r2SCAN gives Zn2PdSrSi (Imm2) a strontium 4d density of states at the Fermi energy per eV per strontium atom of 0.59, a palladium 4d density of states at the Fermi energy per eV per palladium atom of 0.26, a zinc 3d density of states at the Fermi energy per eV per zinc atom of 0.012 and a silicon 3p density of states at the Fermi energy per eV per silicon atom of 0.59.

r²SCAN+rVV10 gives UScBr6 (C2/m) an intralayer electron effective mass of 1.8 m_0, a density of states effective mass for electrons of 2.6 m_0, a 300 K effective density of conduction-band states NC of 1e+20 per cm³, an energy separation to the next conduction band of the same spin of 0.03 eV, a hole mass of 35 m_0 and a hole mass mh along the layers of 25 m_0.

evGW0@r²SCAN gives Al2GaN3 (Cmc21) (at the lattice parameters of InAl2N3) a computed band gap Eg of 4.4 eV. When Al2GaN3 (alloy, P63mc) is measured, the band gap is 4.87 eV (film, optical transmittance and reflectance).

r²SCAN+rVV10 gives BaF2 (111) [Fm-3m] grown on Ba2Bi2O5 (10-1) [P21/c] an interface separation energy of 0.447 J/m^2, a minimum distance across the interface d_min of 2.58 Å and an interface dipole potential step ΔV of 0.671 eV.

r2SCAN predicts that In2Sc3N5 (Immm) has a computed band gap Eg of 1.5 eV.

r²SCAN+U shifted to the HSE06 gap predicts that MnTiS3O12 (R3c) has a direct-transition absorption onset at α = 1 × 10⁴ cm⁻¹ of 2.87 eV, a computed E_onset − Eg of 0.00 eV, a direct-transition absorption onset at α = 10 × 10⁴ cm⁻¹ of 2.93 eV, an optical absorption coefficient for vertical transitions at a wavelength of 589 nm of 0.00 per μm and a photovoltaic efficiency limit of a 0.5 μm film from direct optical transitions of 3.9 %.

r²SCAN+rVV10 predicts that TiN (001)/Zr-terminated SrZrO3 (010) (remark: this method failed a lab check: a work of adhesion's change between two substrates) has a work of interfacial separation per unit area of 2.43 J/m^2 and a metal–substrate work of adhesion Wa (not exceeding 2σ_metal) of 2.43 J/m^2.

r2SCAN predicts that MgScLaGe2 (I-4m2) has a shortest Ge–Ge bond length of 2.63 Å, a minimum magnesium–germanium bond distance d_min of 2.75 Å, a minimum scandium–germanium bond distance d_min of 2.75 Å and a minimum lanthanum–germanium bond distance d_min of 3.37 Å.